{"compound": "RbLaSe2", "space_group": "R-3m", "method": "r2SCAN+rVV10", "theoretical density [g/cm3]": 4.70, "signed distance to the hull of all other phases (positive above) [meV per atom]": -143, "E_coh [eV/atom]": 4.69}
{"compound": "Ni2In2Ga", "space_group": "P-3m1", "system": "(0001) surface, no spin", "method": "r2SCAN", "surface energy σ [J/m²]": 1.11}
{"compound": "MoRuSi", "space_group": "F-43m", "method": "PBEsol", "c44 [GPa]": 100.0, "Poisson's ratio νH in the Hill approximation": 0.343, "longitudinal sound velocity vl (polycrystalline) [km s⁻¹]": 6.551, "S-wave velocity of the polycrystalline material [km s⁻¹]": 3.204, "θD from the mean sound velocity [K]": 426.3}
{"compound": "Pd2CuAu", "space_group": "P3m1", "method": "PET-OMat-S (machine-learned potential)", "remark": "without LO-TO splitting", "maximum zone-center phonon frequency (no LO-TO splitting) [cm⁻¹]": 223}
{"compound": "tetragonal zirconium oxide sulfide", "space_group": "P4/nmm", "method": "r2SCAN", "electronic part of the relative permittivity at the r²SCAN level": 9.22}
{"compound": "La2CuO4", "space_group": "Cmce", "method": "r2SCAN", "theoretical density [g/cm3]": 7.06, "signed distance to the hull of all other phases (positive above) [meV per atom]": 25, "E_coh [eV/atom]": 6.15, "expt.": "density 7.03 g/cm³ (single crystal, annealed in N2)"}
{"compound": "CaPdCd", "space_group": "Pnma", "method": "r2SCAN", "solar-weighted absorptance of a planar surface [%]": 33, "plasmonic figure of merit −ε′/ε″ at 555 nm": 0.79, "reflectance R at λ = 555 nm [%]": 67, "light transmittance τv of a layer of thickness 10 nm under daylight illumination [%]": 37, "reflectance contrast between polarisations at 555 nm [points]": 1}
{"compound": "Li2CaSiO4", "space_group": "Cm", "method": "r2SCAN", "electronic part of the relative permittivity at the r²SCAN level": 2.84}
{"compound": "Hf2Ni2P", "space_group": "Cmcm", "method": "r2SCAN", "max. atomic moment [μB]": 0.15, "volume magnetization μ0M [T]": 0.07, "spin polarization ratio at the Fermi energy (absolute value) [%]": 16, "energy of the lowest non-ferromagnetic order relative to the ferromagnetic state [meV per magnetic atom]": 7}
{"compound": "manganosite (manganous oxide)", "system": "u: 8.0, double counting: following, kelvin: 600", "method": "PBEsol+DMFT at 600 K with U = 8 eV, paramagnetic", "paramagnetic DMFT band gap [eV]": 3.3, "largest dynamically screened local magnetic moment along a single axis in the paramagnetic phase (DMFT) [μB]": 4.9, "highest DMFT-calculated instantaneous local moment along the quantization axis [μB]": 4.88, "expt.": "MnO (Fm-3m): band gap 3.6 eV"}
{"compound": "Cu2InCrS4", "space_group": "Cm", "method": "r2SCAN", "max. atomic moment [μB]": 2.80, "volume magnetization μ0M [T]": 0.00, "energy of the lowest non-ferromagnetic order relative to the ferromagnetic state [meV per magnetic atom]": -7}
{"compound": "In2UO6", "space_group": "P-31m", "method": "r2SCAN", "atomic volume [Å3/atom]": 13.1}
{"compound": "ordered YSc0.5In0.5N2", "space_group": "Cm", "system": "(001) in-plane biaxial strain of +2%, no out-of-plane cell relaxation", "method": "r2SCAN", "static dielectric constant": 90.8}
{"compound": "perovskite potassium trifluoromagnesate", "space_group": "Pm-3m", "system": "at a pressure of 3 GPa", "method": "GW (G0W0 from PBE)", "calculated Eg^dir [eV]": 12.05}
{"compound": "La2GeCl2", "space_group": "R-3m", "method": "r2SCAN+rVV10", "theoretical density [g/cm3]": 4.57, "signed distance to the hull of all other phases (positive above) [meV per atom]": 18, "E_coh [eV/atom]": 5.03}
{"compound": "Ba3Co(CN)3", "space_group": "P6_3/m", "system": "temperature: 300", "method": "Boltzmann equation in PET-OMat, on a structure that the potential relaxed and DFT didn't", "mean phonon thermal conductivity κph at 300 K from the Peierls-Boltzmann equation with a learned interatomic potential [W m⁻¹ K⁻¹]": 2.39, "largest principal value of the lattice thermal conductivity tensor at 300 K (machine learning interatomic potential, phonon BTE) [W m⁻¹ K⁻¹]": 3.44, "LTC in the most thermally resistive direction at 300 K from the phonon Boltzmann equation with MLIP force constants [W m⁻¹ K⁻¹]": 1.86, "max-to-min anisotropy ratio of the phonon thermal conductivity at 300 K from BTE calculations with a machine-learned force field": 1.84, "average isotopically pure lattice thermal conductivity at 300 K (BTE, machine-learning potential) [W m⁻¹ K⁻¹]": 2.40, "mode-averaged relative phonon linewidth ⟨Γ/ω⟩ (MLFF + BTE, 300 K) [%]": 4.8}
{"compound": "ordered In0.5Ga0.5AlSe3", "space_group": "P1", "method": "MACE-MPA-0 (machine-learned potential)", "bulk modulus B [GPa]": 29}
{"compound": "Rb2Mg2AsP", "space_group": "P4mm", "method": "G0W0 from r2SCAN", "calculated difference between the direct and fundamental G0W0 band gaps without excitonic effects [eV]": 0.07}
{"compound": "Ca2Rh3O7", "space_group": "C2/m", "method": "r2SCAN", "remark": "the magnetic order is undecided", "max. atomic moment [μB]": 0.42, "volume magnetization μ0M [T]": 0.09, "spin polarization ratio at the Fermi energy (absolute value) [%]": 100, "energy of the lowest non-ferromagnetic order relative to the ferromagnetic state [meV per magnetic atom]": -1}
{"compound": "RbEuAs2O7", "space_group": "R3", "method": "r2SCAN", "remark": "the magnetic order is undecided", "magnetic moment [μB per atom]": 0.55}
{"compound": "Cs2KAs", "space_group": "P4/nmm", "method": "r2SCAN+rVV10", "theoretical density [g/cm3]": 4.17, "signed distance to the hull of all other phases (positive above) [meV per atom]": -3, "E_coh [eV/atom]": 1.86}
{"compound": "(110) LiPd2Cu surface", "space_group": "Fm-3m", "system": "10.6 Å thick layer", "method": "PET-MAD-S 1.6 (machine-learned potential)", "surface energy σ [J/m²]": 1.41}
{"compound": "Co2Pt2PdNi", "space_group": "C2/m", "system": "+1% biaxial strain in the (001) plane", "method": "PBE", "N(E) within ~0.2 eV of EF [states/eV per atom]": 1.111, "spin polarisation of the electronic states near the Fermi level [%]": -60.89, "highest spin magnetic moment among all atomic sites [μB]": 1.947, "strain energy per atom [meV per atom]": 2.634, "half-trace of the in-plane stress tensor (compression negative) [GPa]": 3.129}
{"compound": "Hf2MoBe3", "space_group": "P6_3/mmc", "method": "r2SCAN", "theoretical density [g/cm3]": 9.45, "signed distance to the hull of all other phases (positive above) [meV per atom]": 177, "E_coh [eV/atom]": 5.00, "Fermi-level density of states [per eV per atom]": 0.45}